Computed values

DFT-HSE06 run on Ho3(SeO3)4F (P63mc) (remark: 4f levels left out) finished: calculated energy gap = 5.44 eV
r²SCAN+rVV10 run on ordered In₀.₂Al₀.₈Sb (Imm2), (010) face, AlSb termination above AlSb and InSb, from the bulk band edges finished: E_vac − E_CBM = 3.64 eV
DFT-HSE06 run on spinel Co₃S₄ finished: calculated energy gap = 1.73 eV
DFT-r2SCAN run on Ca₆Cu₃Ge₅ (Cm) finished: D(E_F) = 0.34 per eV per atom
r²SCAN+rVV10 run on NbMoS4 (P-3m1) finished: V/N = 18.8 Å³ per atom
DFT-r2SCAN run on TaV₈W₃ (P3m1) finished: reflectivity for light of wavelength 450 nm = 63 %, reflectivity for light of wavelength 550 nm = 60 %, reflectivity for light of wavelength 633 nm = 60 %, reflectivity for light of wavelength 650 nm = 60 %
DFT-r2SCAN run on triclinic RbNbO₃ finished: hole effective mass m_h* at 9° from [100] = 2.3 m_0, effective hole mass 15° away from the [111] direction = 11 m_0
DFT-r2SCAN run on ZrTiCSe (P-3m1) finished: CIELAB lightness L* = 71, CIELAB red-green coordinate a* = 4, CIE 1976 b* coordinate = 11, C* value in CIELAB color space = 11
r²SCAN+rVV10 run on Fe₃O₄(100) deposited on monoclinic Al₂O₃(100) (remark: this method failed a lab check: work of separation) finished: W_sep = 1.82 J m-2
r²SCAN+rVV10 run on I4/mmm Gd2BiO2(001) on Fd-3m YIr2(100) finished: W_sep = 3.08 J m-2, shortest distance across the interface = 3.00 angstrom, work function of the film minus that of the substrate = -0.573 eV
DFT-r2SCAN run on SrPdZnSi2 (I-4m2) finished: reflectivity for light of wavelength 450 nm = 42 %, reflectivity for light of wavelength 550 nm = 41 %, reflectivity for light of wavelength 633 nm = 35 %, reflectivity for light of wavelength 650 nm = 35 %
DFT-PBEsol run on Sc3GaN4 (Cmmm), -1.5% biaxial strain in the (010) plane, other dimensions held finished: calculated minimum direct energy gap = 0.356 eV
PET-OMat-S (machine-learned potential) run on ZrRuCoP2 (I-4m2) finished: frequency of the lowest Γ-point optical mode (negative values denote imaginary frequencies) = 107.2 cm-1
DFT-r2SCAN run on clinohedrite (CaZnSiO₄·H₂O), temperature: 600 K finished: cubic force at classical thermal amplitudes (% of harmonic) = 23
DFT-r2SCAN run on ordered Mg₀.₅Zn₀.₅O (Pna2₁), Zn 2p core level, reference: zinc, in space group 194 finished: core-level-to-VBM binding energy difference = 1019.50 eV, chemical shift of the core level = -2.30 eV, initial-state core-level shift = -4.55 eV, core-level shift due to final-state effects = 2.25 eV
PBEsol+SOC run on BaZnIn₂Sn (I4mm) finished: ħω_max = 23 meV
BEEF-vdW run on K2Hg(CN)4 (Fd-3m) finished: V/N = 25.5 Å³ per atom [measured: volume 23.61 Å³/atom (diffraction)]
DFT-r2SCAN run on MgNi₂Ga₂ (P3̄m1) finished: Bader partial charge averaged over Mg sites = 1.57 e, Bader partial charge averaged over Ni sites = -0.85 e, Bader partial charge averaged over Ga sites = 0.06 e
r²SCAN+rVV10 run on Ge3Te2Se (P-3m1) finished: V/N = 24.6 Å³ per atom
DFT-r2SCAN run on Mg₂InRu₃Ir₃Sn₃ (Imm2) finished: electronic density of states near the Fermi level (within about 0.4 eV) = 0.220 states/eV per atom, highest Γ-point phonon frequency of the simulation cell = 299.8 cm-1, mixing energy relative to MgRuIrSn and InRuIrSn in the F4̄3m structure = -30.88 meV atom⁻¹
DFT-r2SCAN run on Y₆Ni₂Al (Immm) finished: interband imaginary permittivity ε″ at 3 eV = 12, interband imaginary permittivity ε″ at 5 eV = 5.1
DFT-r2SCAN run on AgMn4O8 (I4/m), (110) surface, ending in half a plane of Ag over O finished: γ_surf = 0.81 J m-2
DFT-r2SCAN run on V6NiAs (Pm-3) finished: electric field gradient V_zz at V = -3.11 ×10²¹ V/m², (V_xx − V_yy)/V_zz at the V site = 0.16, magnitude of the V quadrupole coupling constant = 3.91 MHz, maximum vanadium nuclear quadrupole resonance (NQR) frequency = 0.835 MHz, electric field gradient V_zz at Ni = 0.00 ×10²¹ V/m², electric field gradient V_zz at As = 0.00 ×10²¹ V/m²
r²SCAN+rVV10 run on PbBi4Te7 (P-3m1) finished: percentage change in lattice constant a for a volume change of 1% = 0.18, Δc/c (%) per 1% ΔV/V = 0.64